SrAu3Zn2 (space group #63) by r2SCAN → formation energy relative to the convex hull 6 meV atom⁻¹, crystal binding energy relative to isolated atoms 3.05 eV atom⁻¹, DOS at the Fermi level 0.30 per eV per atom, band value of the electronic specific heat coefficient 4.20 mJ/(mol K²), D_calc 10.73 g/cm3, E_form (SOC) -0.556 eV atom⁻¹
α-SnS (space group #62), under 4.5 GPa pressure by PET-OMAD-S (machine-learned potential) → wavenumber of the lowest-lying optical phonon at the Brillouin zone centre (negative if imaginary) 32.04 1/cm, coefficient of linear expansion at 300 K averaged over the three principal axes 10.37 10⁻⁶/K, average Grüneisen parameter at 300 K 1.107, constant-pressure heat capacity at 300 K 47.76 J/(mol K), third-law entropy at 298.15 K 74.14 J/(mol K) [measured: SnS (B29, Pnma) at ambient pressure: standard entropy 77 J/(mol K) (298.15 K); SnS (Pnma) at ambient pressure: heat capacity 49.26 J/(mol K) (298 K); SnS (α, Pnma) at ambient pressure: linear thermal expansion coefficient 14.1 10⁻⁶/K (300 K, average over axes)]
Ta5Nb6Au (space group #71) by r2SCAN → formation energy relative to the convex hull 31 meV atom⁻¹, crystal binding energy relative to isolated atoms 6.85 eV atom⁻¹, DOS at the Fermi level 0.90 per eV per atom, band value of the electronic specific heat coefficient 25.4 mJ/(mol K²), D_calc 12.82 g/cm3, E_form (SOC) -0.041 eV atom⁻¹
BaPd2As2 (space group #11) by r2SCAN → formation energy relative to the convex hull 16 meV atom⁻¹, crystal binding energy relative to isolated atoms 4.03 eV atom⁻¹, DOS at the Fermi level 0.54 per eV per atom, band value of the electronic specific heat coefficient 6.40 mJ/(mol K²), D_calc 7.84 g/cm3 [measured: BaPd2As2 (P4/mmm): Sommerfeld coefficient 4.79 mJ/(mol K²) (from 0.45 to 5 K, from the heat capacity, on a single crystal)]
Y4Mg5Ag (space group #12) by r2SCAN → formation energy relative to the convex hull 48 meV atom⁻¹, crystal binding energy relative to isolated atoms 2.90 eV atom⁻¹, DOS at the Fermi level 0.72 per eV per atom, band value of the electronic specific heat coefficient 17.0 mJ/(mol K²), D_calc 3.76 g/cm3
hexagonal La2O2S (space group P-3m1) by r2SCAN → vibrational contribution to the entropy at 50 K 9.5 J/(mol K), vibrational contribution to the entropy at 100 K 37.5 J/(mol K), vibrational contribution to the entropy at 200 K 92.5 J/(mol K), vibrational contribution to the entropy at 298 K 134.0 J/(mol K), vibrational contribution to the entropy at 600 K 215.5 J/(mol K), vibrational contribution to the entropy at 1000 K 277.5 J/(mol K)
Sc3RhCo2 (space group #139), I4/mmm atomic arrangement with 56% mixed pairs by PBEsol+DMFT → electronic heat capacity coefficient 8.910 mJ/(mol K²)
Tl3Mn2I8 (space group #12) by r²SCAN+U+rVV10 → formation energy relative to the convex hull 101 meV atom⁻¹, DOS at the Fermi level 0.31 per eV per atom, band value of the electronic specific heat coefficient 9.5 mJ/(mol K²), D_calc 5.34 g/cm3, E_form (SOC) -0.593 eV atom⁻¹
Sc6Ga2Al (space group #189) by r2SCAN → formation energy relative to the convex hull 46 meV atom⁻¹, crystal binding energy relative to isolated atoms 4.16 eV atom⁻¹, DOS at the Fermi level 0.51 per eV per atom, band value of the electronic specific heat coefficient 10.89 mJ/(mol K²), D_calc 3.78 g/cm3
Mn4FeRh5 (space group #123) by r2SCAN → formation energy relative to the convex hull 6 meV atom⁻¹, crystal binding energy relative to isolated atoms 4.87 eV atom⁻¹, DOS at the Fermi level 0.63 per eV per atom, band value of the electronic specific heat coefficient 14.9 mJ/(mol K²), D_calc 9.51 g/cm3
V11Ru (space group #71) by r2SCAN → formation energy relative to the convex hull 1 meV atom⁻¹, crystal binding energy relative to isolated atoms 4.94 eV atom⁻¹, DOS at the Fermi level 1.27 per eV per atom, band value of the electronic specific heat coefficient 35.8 mJ/(mol K²), D_calc 6.93 g/cm3
CeYbSi2O7 (space group #5) by r²SCAN+U → formation energy relative to the convex hull 2 meV atom⁻¹, DOS at the Fermi level 0.90 per eV per atom, band value of the electronic specific heat coefficient 23.2 mJ/(mol K²), D_calc 5.41 g/cm3